DFT results

1. Cr$_3$Co$_4$Zn (R-3m, No. 166): HSE06 (remark: doubtful: the cell isn't fully relaxed) calculated band gap 0.00 eV
2. RhIr$_2$Al$_3$ (P4/mmm, No. 123): r²SCAN calculated band gap 0.00 eV
3. MnCr$_2$NbO$_8$ (Cmmm, No. 65): HSE06 calculated band gap 0.96 eV
4. K$_2$MnF$_5$·H$_2$O (P2$_1$/m, No. 11): r2SCAN+U calculated band gap 2.19 eV
5. c-trizirconium tetranitride, on the r2SCAN structure: G0W0 from HSE06 calculated band gap 1.69 eV [observed: band gap 1.6 eV (cubic (c-Zr3N4))]
6. Hf$_2$AgCu (P4mm, No. 99): HSE06 calculated band gap 0.00 eV
7. MgPd6Ga8, (10-11) film, about 12 Å thick (on the ordered crystal's own axes), with In for the outermost Ga: HSE06 calculated band gap 0.00 eV
8. WAlSe$_4$ (Cmmm, No. 65): HSE06 calculated band gap 0.00 eV
9. PbHfO3 (R3m): HSE06 calculated band gap 4.09 eV [observed: PbHfO3 (perovskite, Pbam): band gap 3.4 eV (optical measurement)]
10. LiAlP$_2$Se$_6$ (C2, No. 5): HSE06 calculated band gap 2.85 eV
11. Rb2SeBr4 (I4/mmm), +1% biaxial strain in the (110) plane: evGW0@r2SCAN calculated band gap 4.48 eV
12. Cu$_3$BO$_6$ (Pnma, No. 62): HSE06 calculated band gap 1.62 eV
13. Na4Al3Si3O12I (P-43n): HSE06 calculated band gap 5.47 eV
14. ordered PbSe$_{0.75}$Te$_{0.25}$ (Imm2, No. 44): HSE06 calculated band gap 1.37 eV
15. SrMg2AsBi (P3m1), on the lattice of CaMg2AsBi: TASK calculated band gap 1.87 eV
16. La$_2$Rh$_6$BC (Fm-3m, No. 225), on the lattice of Sm2Rh6BC: HSE06 calculated band gap 0.00 eV
17. RhSn$_2$ (I4/mcm, No. 140): MGGAC calculated band gap 0.00 eV [observed: band gap 0 eV (C16, a metal, no gap)]
18. SnICl (P3m1): r²SCAN calculated band gap 2.43 eV
19. Rb$_2$CaSe$_2$O$_8$ (R-3m, No. 166): GW (G0W0 from HSE06) calculated band gap 7.71 eV
20. MnFe$_2$Ga (P4/mmm, No. 123): HSE06 calculated band gap 0.00 eV
21. diindium sulfide (P2$_1$/m, No. 11): HSEsol calculated band gap 0.00 eV
22. Cd$_4$Mg$_3$Se$_2$Te$_5$ (R3m, No. 160): revPBE0 calculated band gap 2.17 eV
23. LaScP$_2$ (R-3m, No. 166): HSE12s calculated band gap 0.00 eV
24. gallium monoarsenide: r2SCAN0 calculated band gap 2.32 eV [observed: band gap 1.4 eV (zincblende)]
25. AgBS$_2$ (C2/c, No. 15): PBEsol0 calculated band gap 3.36 eV
26. AgAlSeS (Cc, No. 9): GW (G0W0 from HSE06) calculated band gap 3.21 eV
27. ScRhSnAl$_4$ (P4/mmm, No. 123), +1% biaxial strain in the (100) plane: HISS calculated band gap 0.00 eV
28. pyrochlore scandium pyrosilicate (Fd-3m, No. 227), -3% biaxial strain in the (111) plane: DD-RSH-CAM calculated band gap 7.37 eV
29. Zr$_3$Ni$_4$Bi$_2$Sb$_2$ (I-42m, No. 121): HSE06 calculated band gap 0.84 eV
30. NbW (Amm2, No. 38), -1.6% uniaxial strain along [001]: r²SCAN calculated band gap 0.00 eV
31. calcium magnesium silicide (P4/nmm, No. 129): HSE06 calculated band gap 0.47 eV [observed: CaMgSi (Pnma): band gap 0.26 eV (photoemission)]
32. MgZnO2 (R3m): DD-RSH-CAM calculated band gap 5.21 eV [observed: Mg0.5Zn0.5O (alloy): band gap 4.5 eV (film)]